DFT results

Formula & Space group & Case & Functional & Remark & Result & measured \\
\hline
GaSe/HfNBr heterobilayer & - & - & r2SCAN+rVV10 with HSE06 band edges & this method failed a lab check: barrier for holes & valence-band edge of HfNBr above that of GaSe -0.660 eV & - \\
RbBaTaO4 & P2_1/m & - & HSE06 & - & calculated direct band gap 5.18 eV; calculated SOC-corrected band gap 5.17 eV; calculated smallest same-k valence-to-conduction gap with SOC 5.17 eV & - \\
CsCdAs & C2/m & - & r2SCAN & doubtful & mean electronic dielectric constant ε∞ 7.040; directionally averaged long-wavelength refractive index 2.653 & - \\
Ga5N2PAs2 & R3m & - & HSE03 & - & density of states within about 0.2 eV of the Fermi energy 0.049 states/eV per atom & - \\
Zr5CuSn3 & P6_3/mcm & - & r2SCAN & - & occupation n_4d per Zr atom 3.2; occupied Zr 4d band center relative to the Fermi level -1.66 eV; occupation n_3d per Cu atom 9.6; occupied Cu 3d band center relative to the Fermi level -3.30 eV; occupation n_5s per Sn atom 1.3; occupied Sn 5s band center relative to the Fermi level -7.76 eV & - \\
CaZnGaAs2 & R-3m & temperature: 300 & Boltzmann equation in PET-MAD, on a structure that the potential relaxed and DFT didn't & - & coherence (tunnelling) conductivity normalised to total κL at 300 K (BTE, MLIP force constants) 5.21 %; 4-phonon scattering normalised by total scattering for heat-transporting modes at 300 K (phonon Boltzmann equation, MLFF) 5.6 %; phonon mean free path at 50% cumulative lattice thermal conductivity at 300 K (BTE, machine-learning potential) 30.6 nm; κph(300 K) along a from Boltzmann transport with a machine-learned force field 4.62 W/m·K; κL along b at 300 K (BTE, MLIP) 4.62 W/m·K; phonon thermal conductivity along the c axis at 300 K from the BTE with an ML potential 3.48 W/m·K & - \\
LaPdGa3 & I4mm & - & r2SCAN & - & unscreened plasma energy of the conduction electrons 4.79 eV; lowest principal unscreened plasma frequency 4.25 eV; first (lowest) plasmon energy 13.23 eV; −ε1/ε2 at 633 nm 0.38; solar absorptance αs (opaque) 38 %; T_vis of a 10 nm film 27 % & - \\
Co2NiAl2 & R3m & - & PBEsol+SOC & - & density of states within about 0.2 eV of the Fermi energy 0.996 states/eV per atom; maximum local spin moment 1.050 Bohr magnetons; largest single-atom μ_orb (magnitude) 0.055 Bohr magnetons & - \\
zircon-type ZrSiO4 & - & negative charge carriers (e⁻) & r2SCAN + SOC & - & S (600 K, doping 1e+18 cm⁻³) -840 uV/K; S (600 K, doping 1e+19 cm⁻³) -642 uV/K; S (600 K, doping 1e+20 cm⁻³) -443 uV/K; S (600 K, doping 1e+21 cm⁻³) -245 uV/K & - \\
cubic diamond (carbon) & - & - & r2SCAN & - & volume 5.6 A^3/atom & volume = 5.67 Å³/atom (323 K, diffraction) \\
VPt5Ge & P4/mmm & - & r2SCAN & - & absolute value of eQV_zz/h at the germanium nucleus 7.69 MHz; highest ν_NQR(Ge) 1.28 MHz & - \\
LaVS3 & Pnma & - & r2SCAN & - & average Bader volume of La 19.7 Å^3; average Bader volume of V 9.9 Å^3; average Bader volume of S 23.3 Å^3 & - \\
Y2IrPd3Ge4 & P-4m2 & - & r2SCAN & - & occupation n_4d per Y atom 2.0; occupied Y 4d band center relative to the Fermi level -2.65 eV; occupation n_5d per Ir atom 8.1; occupied Ir 5d band center relative to the Fermi level -3.21 eV; occupation n_4d per Pd atom 9.2; occupied Pd 4d band center relative to the Fermi level -4.05 eV & - \\
NaCr5S8 & Cm & - & HSE06 & - & calculated direct band gap 2.28 eV & - \\
La6RuIr & R-3 & - & r2SCAN & - & ρ × λ (worst axis) 30.7 ×10⁻¹⁶ Ω m² & - \\
wurtsalt ZnZrN2 & P3m1 & - & r2SCANh & - & clamped-ion dielectric permittivity ε(∞) 7.38; lowest Γ-point optical vibrational wavenumber 103 cm-1; highest phonon frequency at Γ with the non-analytical term correction 749 cm-1 & - \\